Simulation summary

compound; space group; case; functional; remark; calculated band gap [eV]; experiment
Cu4SnGeS6; P1; 2 + 2 superlattice; HSEsol; -; 0.8; -
monoclinic Ge4Si(100) slab; C2/m, monoclinic; H-capped slab of thickness 5.7 Å; r2SCAN; -; 2.0; bulk Ge0.8Si0.2 (diamond, random alloy, Fd-3m): band gap 0.85 eV (300 K)
trigonal V5WN3; P3m1, trigonal; -; HSE06; -; 0.0; -
TlNbI3Br3; R3; -; G0W0 with spin-orbit coupling; -; 1.6; -
orthorhombic UCdPb2O8; Cmmm, orthorhombic; -; r2SCAN; -; 1.5; -
cubic Ru2VSi; Fm-3m, cubic; at 10 gigapascals; HSE06; not the ground state; 0.0; -
trigonal Cd3Pd2; P-3m1, trigonal; -; WC; -; 0.0; -
tetragonal SnKCs2OF5; I4mm, tetragonal; -; PBEsol; -; 3.0; -
orthorhombic PdNi14Co; Amm2, orthorhombic; -; r2SCAN; -; 0.0; -
tetragonal GaRu5V2B2; P4/mbm, tetragonal; -; r2SCAN; -; 0.0; -
trigonal Zr2SSe2Te; P3m1, trigonal; -; LDA (VWN); -; 0.0; -
TlCuZn14S16; P3m1; -; r2SCANh; -; 1.0; -
rhombohedral nickel gallate (NiGa2O4); R3m, rhombohedral; -; HSE06; -; 2.8; NiGa2O4 (alloy, Fd-3m): band gap 3.8 eV (film, spectroscopic ellipsometry)
tetragonal Sr2CaNBi; P4/mmm, tetragonal; -; r2SCAN; -; 0.4; -
tetragonal Ta3V5; P4/mmm, tetragonal; -; r2SCAN; -; 0.0; -
monoclinic In2AuPd8; C2/m, monoclinic; -; r2SCAN; -; 0.0; -